{"formula": "YZrRu₂", "sg": "P4/mmm, #123", "xc": "r²SCAN", "shear modulus [GPa]": 69.9, "tensile modulus [GPa]": 182, "Poisson ratio (ν)": 0.30, "ρ [g/cm³]": 8.63, "bulk modulus B [GPa]": 152, "Ranganathan–Ostoja-Starzewski anisotropy index": 0.49}
{"formula": "BiScO₄", "sg": "Cmmm, #65", "case": "Sn_{Bi}", "xc": "r2SCAN with HSE06 band edges", "remark": "further charges may be stable", "ε(0/−1) − Ev [eV]": 0.63, "Ec − ε(0/−1) [eV]": 1.12}
{"formula": "(110) Ag₄Al surface", "sg": "I4/m, #87", "case": "film 4.5 angstroms in thickness", "xc": "HSE06", "remark": "doubtful", "D(E) averaged from about 0.2 eV below to about 0.2 eV above EF [states/eV per atom]": 0.237}
{"formula": "Ca₇TiN₆", "sg": "Ibam, #72", "xc": "r²SCAN", "energy separation between the two highest valence bands [eV]": 0.06}
{"formula": "YCrS₃", "sg": "Pnma, #62", "xc": "r²SCAN", "electron DOS effective mass [m_0]": 0.56, "effective density of states for electrons at room temperature [per cm³]": 1e+19, "E(next same-spin CB) − E(lowest CB) [eV]": 0.37, "hole effective mass mp* [m_0]": 0.56, "density of states effective mass of holes [m_0]": 0.69, "effective density of states at the valence band edge at room temperature [per cm³]": 1.4e+19}
{"formula": "Zr4N2O5", "sg": "I4cm", "xc": "TASK", "electron band mass [m_0]": 0.83}
{"formula": "(110) RhSbO₄ surface", "sg": "I4₁md, #109", "case": "top layer 2 O, then RhSb, from the bulk band edges", "xc": "r²SCAN", "surface EA [eV]": 5.7}
{"formula": "AgBi2O3F", "sg": "P21/m", "case": "(010) surface, 3.5 Å film", "xc": "PBEsol", "surface EA [eV]": 2.6}
{"formula": "Y₂Rh₃AuHg₂", "sg": "Pmmm, #47", "xc": "r2SCAN+rVV10", "net magnetization [μB/atom]": 0.0}
{"formula": "CdSnGeAsP", "sg": "I4₁md, #109", "xc": "r2SCAN+rVV10", "net magnetization [μB/atom]": 0.0}
{"formula": "Sr₃Ni₂O₆", "sg": "I4/mmm, #139", "xc": "HSE06", "largest sphere-integrated Ni moment magnitude [Bohr magnetons]": 0.99, "largest sphere-integrated O moment magnitude [Bohr magnetons]": 0.12}
{"formula": "La₂CdRhO₆", "sg": "P2₁/c, #14", "xc": "HSE06", "calculated Eg (direct) [eV]": 1.55}
{"formula": "marcasite-type RuSb2", "sg": "Pnnm", "case": "Te on Sb's site, in the growth that favours it most", "xc": "r2SCAN with HSE06 band edges", "remark": "further charges may be stable", "formation energy at the VBM for charge state +1 [eV]": -0.16}
{"formula": "CaLa3Fe", "sg": "Pm-3m", "xc": "r²SCAN", "average volume per atom [A^3/atom]": 35}
{"formula": "Nb₄WIr₅", "sg": "P4/mmm, #123", "xc": "r²SCAN", "imaginary part of the interband dielectric function at 3 eV": 26, "imaginary part of the interband dielectric function at 5 eV": 14}
{"formula": "MgCd3Se4", "sg": "P-43m", "case": "Cd vacancy", "xc": "r2SCAN+rVV10 with HSE06 band edges", "ZPL position for electron capture by a center of charge +2 [eV]": 1.13, "E_rel (e⁻ capture at q = +2) [eV]": 1.26}
{"formula": "CuZn(110) on AlF3(01−12) (rhombohedral trifluoride structure)", "xc": "r2SCAN+rVV10", "remark": "this method failed a lab check: a work of adhesion's change between two substrates", "work of separation W_sep [J/m²]": 0.340, "min(W_sep, 2γ_metal) [J/m²]": 0.343, "θc [°]": 142}
{"formula": "Ca₂CoC₄", "sg": "Ibam, #72", "xc": "r²SCAN", "E_f [eV atom⁻¹]": -0.1}
{"formula": "RhHg₂", "sg": "P4/mmm, #123", "xc": "r²SCAN", "unscreened Drude plasma frequency ħω_p [eV]": 5.30, "minimum unscreened plasma energy over polarizations [eV]": 4.75, "plasmonic FOM (−Re ε/Im ε) at 633 nm": 0.25, "opaque-surface solar absorptance α_sol [%]": 42, "daylight transmission at 10 nm thickness [%]": 52, "interband ε2 averaged over 800–2500 nm": 21}
{"formula": "(011̄2) Mg₂MnTi₃S₈ surface", "sg": "R3̄m, #166", "case": "top layer half a layer of Mg, then 2 S and, on the other side, top layer half a layer of Mg, then Ti₂S₄", "xc": "r²SCAN", "averaged surface energy E_surf [J/m²]": 0.58, "mean tensile surface stress averaged over in-plane directions [N/m]": 0.9}
{"formula": "TaF₅ (tantalum(V) fluoride)", "sg": "C2/c, #15", "xc": "r2SCAN+rVV10", "average volume per atom [A^3/atom]": 13, "experiment": "TaF5 (C2/m): volume = 14.23 Å³/atom (diffraction)"}
{"formula": "Ca2MnV3O6", "sg": "C2/m", "xc": "r²SCAN", "μ₀M (noncollinearity allowed) [T]": 0.03, "net magnetisation per magnetic atom with non-collinear spins allowed [Bohr magnetons]": 0.08}
{"formula": "PdCrF6", "sg": "P-1", "case": "at 600 K", "xc": "r2SCAN+U", "force from third-order IFCs as % of that from second-order IFCs at classical thermal displacements": 27, "four-phonon scattering as a percentage of all scattering of heat-carrying phonons": 12, "percentage of lattice thermal conductivity from wave-like tunnelling": 12}
{"formula": "InAlS3", "sg": "Cmc21", "xc": "BEEF-vdW", "calculated energy band gap [eV]": 2.0}